{"formula": "tetragonal Mn3Ti2W", "sg": "#123", "xc": "BEEF-vdW", "formation energy per atom [eV/atom]": -0.25}
{"formula": "Mg2Ag4Ga", "sg": "P1", "xc": "r²SCAN", "formation energy per atom [eV/atom]": -0.10}
{"formula": "YAu3", "sg": "Pmmn", "xc": "LDA", "formation energy per atom [eV/atom]": -0.76}
{"formula": "monoclinic SbSc5Se5", "sg": "#12", "xc": "r²SCAN", "formation energy per atom [eV/atom]": -1.76}
{"formula": "tetragonal AlCuNbRh", "sg": "#99", "xc": "HSE06", "remark": "doubtful: it includes the strain energy of another functional's geometry", "formation energy per atom [eV/atom]": -0.55}
{"formula": "hexagonal zirconium monocarbide", "sg": "#191", "xc": "RPA@r2SCAN", "formation energy per atom [eV/atom]": -0.22, "expt.": "ZrC (Fm-3m): formation enthalpy = -44.1 kcal/mol (298 K)"}
{"formula": "triclinic ordered Cu2SiSe0.5S2.5", "sg": "#1", "xc": "r²SCAN", "formation energy per atom [eV/atom]": -0.51}
{"formula": "cubic AuNb6Ru", "sg": "#200", "xc": "SevenNet-l3i5 (machine-learned potential)", "formation energy per atom [eV/atom]": -0.15}
{"formula": "AuCu5", "sg": "P-62m", "xc": "r2SCAN+SOC", "remark": "doubtful: it includes the strain energy of another functional's geometry", "formation energy per atom [eV/atom]": -0.01}
{"formula": "orthorhombic Mn6NbW", "sg": "#67", "xc": "r²SCAN", "formation energy per atom [eV/atom]": 0.01}
{"formula": "orthorhombic As3Mn5Sr", "sg": "#63", "xc": "r²SCAN", "formation energy per atom [eV/atom]": -0.54}
{"formula": "monoclinic AsIn3Sb2", "sg": "#8", "xc": "r²SCAN", "remark": "doubtful: it includes the strain energy of another functional's geometry", "formation energy per atom [eV/atom]": -0.03}
{"formula": "monoclinic Cu4Y3Zn2", "sg": "#12", "xc": "MACE-MPA-0 (machine-learned potential)", "formation energy per atom [eV/atom]": -0.30}
{"formula": "LaYTeO6", "sg": "P-31c", "xc": "r²SCAN", "formation energy per atom [eV/atom]": -2.68}
{"formula": "Mn3Po2Te", "sg": "Pmmn", "xc": "r2SCAN+rVV10", "formation energy per atom [eV/atom]": -0.41}
{"formula": "orthorhombic AgY", "sg": "#62", "xc": "r²SCAN", "formation energy per atom [eV/atom]": -0.30, "expt.": "AgY (Pm-3m): formation enthalpy = -53.6 kJ/mol"}
{"formula": "rhombohedral K4Np3S8Y", "sg": "#166", "xc": "r2SCAN+rVV10", "formation energy per atom [eV/atom]": -2.01}
{"formula": "rhombohedral As2CuHf", "sg": "#166", "xc": "BEEF-vdW", "formation energy per atom [eV/atom]": -0.23}
{"formula": "ScNbRu2", "sg": "Fm-3m", "xc": "r²SCAN", "formation energy per atom [eV/atom]": -0.59}
{"formula": "orthorhombic CuIn2Y", "sg": "#63", "xc": "r2SCAN+rVV10", "formation energy per atom [eV/atom]": -0.45}
{"formula": "trigonal CoCuSc2Sn2", "sg": "#156", "xc": "r²SCAN", "formation energy per atom [eV/atom]": -0.50}
{"formula": "cubic F6FeY", "sg": "#225", "xc": "GGA-PBEsol", "formation energy per atom [eV/atom]": -3.11}
{"formula": "Nb2MoZn", "sg": "P4/mmm", "xc": "r²SCAN", "formation energy per atom [eV/atom]": -0.09}
{"formula": "orthorhombic C22Cs2Hg3", "sg": "#65", "xc": "r²SCAN", "formation energy per atom [eV/atom]": -0.03}